r2SCAN gives ScIn3S6 in R3 a low-frequency dielectric constant of 19.8. r²SCAN+D3(BJ) predicts that Sn4S2Se5Te in P3m1 has a N(E) within ~0.4 eV of E_F of 0.138 states/eV per atom. r2SCAN predicts that Ca3GeS4 in Pmm2 has an elastic modulus c44 of 26.4 GPa, an elastic modulus c55 of 51.5 GPa and an elastic modulus c66 of 29.7 GPa. r2SCAN gives IrGaGe in P4mm a shear elastic modulus of 64 GPa and an elastic modulus (E) of 168 GPa. HSE06 + SOC predicts that conduction-band electrons in Ta2Ni3S8 in Pbam has a 600 K Seebeck coefficient when doped to 1e+18 carriers per cubic centimeter of -637 uV/K, a 600 K Seebeck coefficient when doped to 1e+19 carriers per cubic centimeter of -440 uV/K, a 600 K Seebeck coefficient when doped to 1e+20 carriers per cubic centimeter of -246 uV/K and a 600 K Seebeck coefficient when doped to 1e+21 carriers per cubic centimeter of -69 uV/K. r2SCAN gives BaPt4Cd in F-43m a heat of formation of -0.55 eV per atom. r²SCAN+U predicts that BaMnO2Cl in Cmcm has an average QTAIM atomic volume of Ba of 25.8 Å³, an average QTAIM atomic volume of Mn of 11.5 Å³, an average QTAIM atomic volume of O of 15.8 Å³ and an average QTAIM atomic volume of Cl of 34.6 Å³. r²SCAN+rVV10 gives TiSnSb in Fddd a heat of formation of -0.37 eV per atom. evGW0@PBEsol predicts that pyrite-type SiN2 has a computed band gap of 6.78 eV. Boltzmann equation in r²SCAN predicts that ilmenite cadmium metastannate in R-3 has a fraction of the phonon thermal conductivity carried by interband tunneling at room temperature (r2SCAN BTE) of 2.91 %, a κ_lat anisotropy (most conductive over least conductive direction) at room temperature in r2SCAN with a dispersion correction of 1.47, a κ_lat along the lowest-conductivity axis (T = 300 K, r2SCAN+rVV10) of 6.22 W/m·K, an average frequency-normalised phonon broadening at room temperature from r2SCAN including dispersion interactions of 1.71 % and a r2SCAN orientation-averaged lattice thermal conductivity κ_lat at room temperature (dispersion included for layered and chain crystals) of 8.18 W/m·K. r2SCAN predicts that Ta2VMn in P4/mmm has an ε_2 at 3 eV excluding the intraband (Drude) term of 23 and an ε_2 at 5 eV excluding the intraband (Drude) term of 14. r2SCAN gives BaInSn in P63/mmc an elastic modulus c11 of 71.4 GPa, an elastic modulus c12 of 22.4 GPa, an elastic modulus c13 of 25.4 GPa, an elastic modulus c33 of 36.3 GPa and an elastic modulus c44 of 29.6 GPa. r2SCAN predicts that Ag8AuV7F48 in C2/m has a magnetization M of 0.00 μB per atom. r2SCAN predicts that Ba3MgZn3 in Cmcm has a first-neighbor distance r(Mg–Zn) of 2.81 Å, a closest Zn–Zn contact distance of 2.83 Å and a first-neighbor distance r(Ba–Zn) of 3.39 Å. r²SCAN+rVV10 with HSE06 band edges predicts that a V_Te center in 2H-tungsten ditelluride (under the most favorable growth conditions for the defect) has a ΔE_f(q = 0) with the Fermi energy at the VBM of 2.76 eV, a ΔE_f(q = -1) with the Fermi energy at the VBM of 3.81 eV and a ΔE_f(q = -2) with the Fermi energy at the VBM of 5.27 eV. r2SCAN gives V2Ni9Pt in P4/mmm a DOS at E_F of 0.49 per eV per atom. r²SCAN+SOC gives a Ga_Sn center in CaLa2CSn in P2/m (on 1 of 6 sublattice sites) a N(E) within ~0.4 eV of E_F of 0.448 states/eV per atom. r²SCAN+rVV10 predicts that the cubic LiBr (100)/monoclinic Li3TaO4 (001) interface has a work of interfacial separation of 0.444 J/m², a shortest distance across the interface of 1.88 Å and an interface dipole Δ of 0.681 eV. r2SCAN gives Zr2TiPd4P4 in Pm a volume of 16.3 Å3/atom. r²SCAN+rVV10 predicts that C18H46Cl2N2O2Si2 in P-1 has an occupation n_2p per C atom of 3.2, a centroid of the occupied C 2p PDOS (E_VBM = 0) of -3.99 eV, an occupation n_2p per O atom of 4.8, a centroid of the occupied O 2p PDOS (E_VBM = 0) of -3.12 eV, an occupation n_3p per Cl atom of 5.7 and a centroid of the occupied Cl 3p PDOS (E_VBM = 0) of -0.36 eV. r2SCAN gives TaVB2 in Amm2 a principal EFG component V_zz at the Ta site of 6.23 ×10²¹ V/m², a quadrupole asymmetry parameter for tantalum of 0.34, a magnitude of e²qQ/h at the Ta site of 477 MHz, a highest pure quadrupole resonance frequency of tantalum of 101 MHz, a principal EFG component V_zz at the V site of 1.51 ×10²¹ V/m² and a quadrupole asymmetry parameter for vanadium of 0.88. r²SCAN + SOC gives CsMg4Mn6O15 in Im-3m an orbital contribution to the Mn magnetic moment with spins oriented along the a axis of -0.013 Bohr magnetons. r2SCAN predicts that Sc3Rh4Ge in P4/mmm has a DOS at E_F of 0.43 per eV per atom. CHGNet 0.3.0 (machine-learned potential) gives La2FeScSe6 in Fm-3m (pressurized to 1 GPa) a volume of 22.7 Å3/atom. When Ca2Si (Pnma) is measured, the refractive index is 3.53 (film, transmission and reflection spectra). r2SCAN gives dicalcium silicide (Ca2Si) in Fm-3m a high-frequency dielectric constant of 9.69, a lattice contribution to the static dielectric constant of 6.39, an optical refractive index of 3.11, a n_max − n_min of 0.000, an electronic zero-frequency reflectivity R(0) of 0.264 and a clamped-ion polarisability of 16.3 Å³ per formula unit. Experimentally, AlAsO4 (trigonal, P3121) has a bulk modulus of 36 GPa. SevenNet-l3i5 (machine-learned potential) gives aluminum arsenate (AlAsO4) in Cmmm a B_0 of 204 GPa. HSE06 gives Ta2RuPdSn2 in I-42d a computed band gap of 1.14 eV. r²SCAN+rVV10 predicts that Au4BrCl3 in Cmm2 has an E_above_hull of 17 meV per atom, a cohesion energy of 2.83 eV per atom, a density of 8.09 g/cm3 and a formation energy E_f calculated with spin–orbit coupling (SOC) of -0.223 eV per atom. r²SCAN+rVV10 gives Si3Te4 in R-3m a wavenumber of the lowest-lying optical phonon at the Brillouin zone centre (negative if imaginary) of 37.63 cm⁻¹. r2SCAN predicts that ScMg8Pt6 in R-3 has an intraband plasma frequency of 4.05 eV, an rms band velocity at the Fermi level of 5.86 ×10⁵ m/s, a product of electrical resistivity ρ and carrier mean free path λ of 18.6 ×10⁻¹⁶ Ω m², a ħω_p,min of 4.01 eV, a highest plasma frequency ω_p in any direction of 4.06 eV and a resistivity–mean free path product along the best axis of 18.6 ×10⁻¹⁶ Ω m². r²SCAN+rVV10 gives Rb2Cu2ZrSe4 in C2/m a solar absorptivity of the opaque material of 72 %, a visible light transmittance of a 10 nm film of 56 %, a hyperbolic bandwidth of 0.00 eV and a mean interband ε″ (800–2500 nm) of 1.2. DD-RSH-CAM gives an Y_Th center in SrThBr6 in Pmma (remark: further charges may be stable) an E(−1/0) - E_VBM of 0.98 eV and an E_CBM - E(−1/0) of 3.86 eV.